Compound & Space group & Functional & Volume [Å³ per atom] & observed \\
\hline
orthorhombic indium metal & Cmce & r2SCAN meta-GGA & 28.9 & In (I4/mmm): volume 26.14 Å³/atom (diffraction) \\